Compound, Space group, Case, experiment, Theory, Remark, Result
Ga5PSb4, Cm, -, -, PET-OMAD-S (machine-learned potential), -, lowest ω_opt(Γ) (< 0 if imaginary) 46.88 cm^-1
KSbBr2F4, P42/m, -, -, r2SCAN, -, per-atom electron population of the occupied K(3p) states 6.0; centre of gravity of the occupied K 3p states with respect to the top of the valence band -10.91 eV; per-atom electron population of the occupied Sb(5s) states 0.9; centre of gravity of the occupied Sb 5s states with respect to the top of the valence band -8.55 eV; per-atom electron population of the occupied Sb(5p) states 1.1; centre of gravity of the occupied Sb 5p states with respect to the top of the valence band -4.61 eV
Ba5Sn4, C2/m, -, -, r2SCAN, -, nearest-neighbour Sn–Sn distance 2.97 angstrom; shortest Ba–Sn bond length 3.59 angstrom
Ra2CrNbO6, Fm-3m, -, -, HSE06, -, computed minimum direct band gap 3.74 eV; computed electronic band gap Eg with SOC included 3.65 eV
CdInAsS, R3m, -, -, "r2SCAN+rVV10, at 300 K with vibrations", -, equilibrium volume at 300 K (r2SCAN + phonons) 26.82 Å³ per atom
Ba2CdS3, Pnma, -, volume 27.77 Å³/atom (diffraction), r2SCAN+rVV10, -, cell volume per atom 27.9 Å³ per atom
Ni2In-type YbH2, -, -, -, r2SCAN, -, avg. Bader charge (Yb) 1.42 e; avg. Bader charge (H) -0.71 e
4H-SiC, -, nearest-neighbor F_C–F_i pair, -, r2SCAN, at or just beyond a band edge in HSE06, transition level ε(0/-1) measured from the VBM 2.72 eV
Ba2CoNbO6, Fm-3m, on the lattice of Sr2CoNbO6, -, MGGAC, -, computed electronic band gap 2.28 eV
YFeAl, Imma, "double counting: fixed, bands: r2scan, kelvin: 600", -, r2SCAN+DMFT at 600 K with a fixed double counting, -, magnetic-ion contribution to the states at the poorer edge of the DMFT gap (0 if there is no gap or a wide band sets it) 0.00 %
Ca2Pt3AgGe4, P-4m2, -, -, r2SCAN, -, width of the photon-energy range with hyperbolic dispersion 0.00 eV; ⟨ε2^inter⟩ (800–2500 nm) 40
Na2InGaH4, Amm2, +2.4% uniaxial strain along [001], -, PBEsol+D3, -, cell volume per atom 15.8 Å³ per atom